First-principles data

crystal; symmetry; system; measured; functional; remark; formation energy [eV/atom]
Au2CuIn; I4/mmm; -; -; DFT (r2SCAN); -; -0.10
Mg5Si3; P6_3/mcm; -; -; DFT (r2SCAN); -; -0.02
Ru2PtPdNi4; Pmm2; -; -; DFT (PBEsol); -; 0.16
Pr2(HPO3)3·H2O; P2_1/c; -; -; DFT (r2SCAN); -; -2.25
Nb8Cu3Ag; I4mm; -; -; DFT-LDA; doubtful: it includes the strain energy of another functional's geometry; 0.09
Ca24Mg7PtO32; C2/m; -; -; PBE0; -; -2.80
Hf3Ir3GaGe2; P-62m; -; -; DFT (r2SCAN); -; -0.92
BaSrAg6In; P3m1; -; -; PBEsol+SOC; doubtful: it includes the strain energy of another functional's geometry; -0.18
CoAlGa (Ga content 76.7%); Pm-3m; random-alloy phase; -; DFT (r2SCAN); -; -0.27
CdSnGeO4; Pmc2_1; -; -; SCAN+rVV10; -; -1.47
La6Zn5Sb; Cmmm; -; -; DFT (r2SCAN); -; -0.48
AgCuIn2Se4; I-42m; -; -; DFT (PBEsol); -; -0.38
Cu2ZnSnS4; Pmc2_1; -; Cu2ZnSnS4 (I-4): formation enthalpy = -468 kJ/mol, or -0.606 eV per atom (at 298 K, by reaction calorimetry from simple sulphides); PET-OMat-S+D3(BJ) (machine-learned potential); -; -0.49
RhIr4; R-3m; -; -; DFT (r2SCAN); -; -0.01
CuHgSe2; I-42d; -; -; hybrid DFT (HSE06); -; -0.17
Ca2IrN2; I4/mmm; -; -; DFT (r2SCAN); -; -0.81
Zn3BeS4; I-42m; -; -; DFT (r2SCAN); -; -1.03
YZn4; I4/mmm; -; -; DFT (r2SCAN); -; -0.28
CoGaGe; R-3m; -; -; DFT (r2SCAN); -; -0.06
CuSn; Cmcm; -; -; DFT (r2SCAN); -; 0.10
CuHg2GaTe4; I-42m; -; -; hybrid DFT (HSE06); -; -0.34
ZrPd5Ga; P4/mmm; -; -; SevenNet-0 (machine-learned potential); -; -0.66
In3Au2Co2Sb3; P3m1; -; -; PET-OMat-S (machine-learned potential); -; -0.08
Nb2WSe4S2; Cm; -; -; PET-MAD-S 1.6 (machine-learned potential); doubtful: it includes the strain energy of another functional's geometry; -0.88